DFT results

strontium hexaferrite (SrFe12O19) / r2SCAN+U / density: 5.07 g/cm³ / energy relative to competing phases: 1 meV atom⁻¹ [experiment: density = 5.1 g/cm³]
trigonal CsDyVBr6 (P312) / r2SCAN+U+rVV10 (remark: 4f levels left out) / calculated E_gap: 3.17 eV
tetragonal Ca4Au2N (I4/mmm) / r²SCAN / Ca 3d PDOS at EF (states/eV/Ca atom): 0.24 / Au 5d PDOS at EF (states/eV/Au atom): 0.015 / N 2p PDOS at EF (states/eV/N atom): 0.12
tetragonal CuMg30NiO32 (P4/mmm) / r2SCAN+U / first-order pressure coefficient of the electronic gap: -6.4 meV/GPa / calculated slope of Eg versus the natural logarithm of volume: 1.08 eV / logarithmic volume derivative of the magnetic moment: 0.02 / K: 168 GPa
BaPrSn2S6 (Pmc21) / r2SCAN shifted to the HSE06 gap (remark: 4f levels left out) / calculated absorption onset energy minus bandgap: 0.73 eV / lowest photon energy with direct absorption coefficient α_dir ≥ 10 μm⁻¹: 2.96 eV / α_dir(589 nm): 3.2 per μm / ideal solar conversion efficiency of a 0.5 micron thick PV cell without phonon-assisted absorption: 17.1 %
cubic KHgH3 (Pm-3m) / r²SCAN / density: 5.960 g/cm³ / average nearest-neighbor distance ⟨dNN⟩: 2.206 angstrom / a-axis length: 4.074 angstrom / average nearest-neighbor distance at the 2-coordinate H site: 2.037 angstrom
Cu2GeTe3(010) [Imm2] grown on La2O3(0001) [P-3m1] / r2SCAN+rVV10 / shortest film–substrate distance: 1.97 angstrom / interface dipole: 0.787 eV
cubic TiC53 (F-43m), (111) face / r²SCAN (remark: may be polar) / γ_surf: 2.82 J/m^2
trigonal BaHfNb2O8 (P-3m1) / r²SCAN / average volume per atom: 18.0 Å^3/atom
tetragonal CsPdC2N2Br (I4/mmm), 8 GPa / HSE / calculated Eg^dir: 1.970 eV
rhombohedral Y6TcO12 (R-3) / r²SCAN / avg. Bader charge (Y): 2.23 e / avg. Bader charge (Tc): 2.57 e / avg. Bader charge (O): -1.33 e
ZrTiMn2Co2Ga2 (P-4m2), 2 + 2 superlattice / GGA-PBEsol / formation energy from the elements: -0.31 eV/atom
tetragonal Sr2CuGaO3S (P4/nmm), vacancy on the copper sublattice (V_Cu), growth conditions giving the lowest defect formation energy / r2SCAN with HSE06 band edges / E_form (EF at midgap): -0.07 eV
monoclinic SrPO3F (P21/c) / r²SCAN (remark: without LO-TO splitting) / highest optical phonon frequency at Γ: 1200 cm^-1 [experiment: highest zone-centre phonon = 1192 cm⁻¹ (powder, ATR infrared spectroscopy)]
ZnPbHg6S8 (Pm), on the lattice of ZnPbHg6Se8 / HSE / calculated E_gap: 0.81 eV
tetragonal Ti8Si (I4/mmm) / r²SCAN / Ti 3d PDOS at EF (states/eV/Ti atom): 1.25 / Si 3p PDOS at EF (states/eV/Si atom): 0.15
orthorhombic SrCu2O3 (Cmmm), at a temperature of 600 K / r²SCAN / 3rd-order/2nd-order force ratio in percent for thermal displacements with classical statistics: 29 / four-phonon scattering as a percentage of all scattering of heat-carrying phonons: 13 / Wigner coherence term as a percentage of total κL: 10
orthorhombic WMo2Cr3 (Cmmm) / r²SCAN / free-carrier plasma frequency: 6.06 eV / vF,rms: 6.50 ×10⁵ m/s / ρ·λ: 9.23 ×10⁻¹⁶ Ω m² / ωp,min: 5.81 eV / maximum plasma frequency: 6.21 eV / product of bulk resistivity and mean free path (ρ0λ) along the optimal axis: 8.71 ×10⁻¹⁶ Ω m²
tetragonal KEuCu2F8 (I422) / HSE / calculated E_gap: 4.02 eV
orthorhombic Ba6Mg7H26 (Immm) / r²SCAN / distance to the convex hull: 0.0 meV atom⁻¹ / E_coh: 2.67 eV/atom / density: 3.31 g/cm³
orthorhombic KInGe4Se6S4 (C2221) / HSE / calculated lowest direct bandgap: 2.85 eV / calculated band-gap energy (incl. SOC): 2.73 eV
amorphous Si50La21B19P10 oxide / r2SCAN+rVV10 (remark: a learned potential made the glass) / isochoric specific heat capacity from harmonic phonons at 500 K: 0.725 J g⁻¹ K⁻¹ / isochoric specific heat capacity from harmonic phonons at 600 K: 0.769 J g⁻¹ K⁻¹
orthorhombic MgPt2AuO6 (Cmmm) / r²SCAN / free-carrier plasma frequency: 2.32 eV / vF,rms: 3.29 ×10⁵ m/s / ρ·λ: 31.1 ×10⁻¹⁶ Ω m² / ωp,min: 1.21 eV / maximum plasma frequency: 3.14 eV / product of bulk resistivity and mean free path (ρ0λ) along the optimal axis: 18.6 ×10⁻¹⁶ Ω m²
Zn7S5SeTe (R3m), +0.5% uniaxial strain along [0001] / r²SCAN / elastic strain energy: 0.173 meV atom⁻¹ / longitudinal stress in uniaxial tension (+) or compression (−): 0.676 GPa
monoclinic Zn2Sn2SbP3 (C2) / r2SCAN+rVV10 and r2SCAN (remark: signs depend on the cell's orientation) / piezo constant e14: 0.01 C/m2 / piezo constant e16: -0.03 C/m2 / piezo constant e21: -0.06 C/m2 / piezo constant e22: 0.00 C/m2 / piezo constant e23: 0.00 C/m2 / piezo constant e25: 0.04 C/m2
cubic CaZnAl (F-43m) / MS1 / average volume per atom: 24.3 Å^3/atom
tetragonal YZrRu2 (P4/mmm) / r²SCAN / avg. Bader vol. (Y): 14.2 Å³ / avg. Bader vol. (Zr): 13.2 Å³ / avg. Bader vol. (Ru): 23.1 Å³
triclinic Pb16Zr12Ti3RuO48 (P1), (101) face / r²SCAN / γ_surf: 0.83 J/m^2
hexagonal Rb2S2 (P-62m) / r2SCAN and r2SCAN+rVV10 (remark: signs depend on the cell's orientation) / lattice contribution to the linear electro-optic coefficient r11: -0.22 pm/V
La3Au2In4 (C2/m) / r²SCAN / bare Drude plasma energy: 2.28 eV / lowest principal unscreened plasma frequency: 1.94 eV / first (lowest) plasmon energy: 11.59 eV / solar absorptivity of the opaque material: 45 % / visible light transmittance of a 10 nm film: 22 % / width of the hyperbolic region: 0.00 eV
LuFeC2 (Amm2) / GGA-PBEsol / modulus of rigidity: 97 GPa / Young modulus: 248 GPa
cubic YMnNi4 (F-43m) / LDA / calculated E_gap: 0.00 eV